When Ba2Pt in R-3m is calculated with DFT (r2SCAN), the lattice constant a is 4.590 Å, the lattice constant c is 22.70 Å, the density is 5.650 g/cm³, the mean distance to the nearest neighbour is 3.135 Å and the mean distance from Pt to its 6 nearest neighbours is 3.135 Å.
We ran DFT (r2SCAN) on MoSi5Sn6 in P3m1 (remark: doubtful: two programs disagree under PBEsol) and found that its lattice constant a is 4.251 Å.
When V5Ge in Cmmm (pressure: 15 GPa) is calculated with DFT (r2SCAN), the lattice constant a is 4.045 Å, the lattice constant b is 12.06 Å, the lattice constant c is 3.064 Å, the density is 7.276 g/cm³, the mean distance to the nearest neighbour is 2.499 Å and the shortest distance from Ge to its first shell of neighbours is 2.537 Å.
When CuAgPS4 in I-4 (-4.5% biaxial strain parallel to (001)) is calculated with DFT (r2SCAN), the lattice constant a is 5.663 Å, the lattice constant c is 9.252 Å, the density is 3.702 g/cm³, the mean distance to the nearest neighbour is 2.144 Å, the shortest distance from Ag to its first shell of neighbours is 2.499 Å and the longest distance from Ag to its first shell of neighbours is 2.499 Å.
In experiments on Tl3PS4 (Pnma), a = 8.733, b = 10.849, c = 8.959 Å (diffraction, on the paper's own axes). We ran B3LYP on thallium tetrathiophosphate in Pnma (remark: it relaxed far from the starting structure) and found that its lattice constant a is 9.488 Å, its lattice constant b is 11.638 Å and its lattice constant c is 9.452 Å.
When the point defect Al_Fe in Ga2Pt4FeMn in P4/mmm (1 in every 4 substituted) is calculated with DFT (r2SCAN), the lattice constant a is 3.979 Å, the lattice constant c is 7.327 Å, the mean distance from the doped site to its 12 nearest neighbours is 2.731 Å and the change in volume per atom is 0.427 %.
When Ba4AsBr5 in Immm is calculated with DFT-PBEsol, the lattice constant a is 4.860 Å, the lattice constant b is 8.747 Å, the lattice constant c is 18.26 Å, the density is 4.379 g/cm³ and the mean distance to the nearest neighbour is 3.212 Å.
We ran DFT-PBEsol on VTaNbC3 in C2 and found that its lattice constant a is 5.338 Å, its lattice constant b is 9.222 Å, its lattice constant c is 3.078 Å, its density is 9.674 g/cm³, its mean distance to the nearest neighbour is 2.151 Å and its mean distance from Ta to its 6 nearest neighbours is 2.186 Å.
We ran DFT (r2SCAN) on InSbTe2 in P4/mmm and found that its lattice constant a is 4.446 Å and its lattice constant c is 6.269 Å.
In the lab, unstrained Al2CO (wurtzite, P63mc) shows a density of 3.09 g/cm³ (X-ray density). When aluminium monoxycarbide in P-4m2 (+4.5% biaxial strain parallel to (001)) is calculated with DFT (r2SCAN), the lattice constant a is 3.420 Å, the lattice constant c is 3.865 Å, the density is 3.011 g/cm³, the mean distance to the nearest neighbour is 1.958 Å, the shortest distance from C to its first shell of neighbours is 1.953 Å and the longest distance from C to its first shell of neighbours is 1.953 Å.
Experiment gives unstrained AlP (zinc blende, F-43m) a = 5.42 Å. Experiment gives unstrained AlP (zincblende, F-43m) a density of 2.424 g/cm³ (calculated from unit cell). We ran DFT (r2SCAN) on cubic aluminum monophosphide (-0.8% biaxial strain parallel to (111)) and found that its lattice constant a is 5.451 Å, its density is 2.377 g/cm³, its mean distance to the nearest neighbour is 2.358 Å, its shortest distance from P to its first shell of neighbours is 2.358 Å, its longest distance from P to its first shell of neighbours is 2.368 Å and its strain normal to the (111) plane is 0.411 %.
We ran r2SCAN+D3(BJ) on ThCaI6 in C2/m and found that its lattice constant a is 7.620 Å, its lattice constant b is 13.01 Å, its lattice constant c is 7.607 Å, its density is 4.804 g/cm³, its mean distance to the nearest neighbour is 3.073 Å and its β of the conventional cell is 108.6 °.
When Ir substituting for Mg in orthorhombic MgSiN2 in Pna21 (1 in 8) is calculated with hybrid DFT (HSE06), the lattice constant a is 5.237 Å, the lattice constant b is 6.576 Å, the lattice constant c is 4.921 Å, the mean distance from the doped site to its 4 nearest neighbours is 2.183 Å and the change in volume per atom is 0.201 %.
In experiments on LiO (P63/mmc), a = 3.183, c = 7.726 Å (diffraction) and the density is 2.31 g/cm³ (hexagonal, 298 K). When hexagonal LiO in P63/mmc is calculated with DFT (r2SCAN), the lattice constant a is 3.105 Å, the lattice constant c is 7.580 Å, the density is 2.408 g/cm³, the mean distance to the nearest neighbour is 1.786 Å, the shortest distance from Li to its first shell of neighbours is 1.951 Å and the longest distance from Li to its first shell of neighbours is 2.117 Å.
When vanadium at the Cr position in K2MgH4Cr2O10 in P-1 (1 in every 6 substituted) is calculated with hybrid DFT (HSE06), the lattice constant a is 5.732 Å, the lattice constant b is 6.473 Å, the lattice constant c is 7.637 Å, the mean distance from the doped site to its 4 nearest neighbours is 1.710 Å and the change in volume per atom is 0.761 %.
In experiments on In2BP3O12 (P63/m), a = 8.17, c = 7.737 Å (293 K, diffraction). When In2BP3O12 in P63/m is calculated with hybrid DFT (HSE06), the lattice constant a is 8.255 Å and the lattice constant c is 7.818 Å.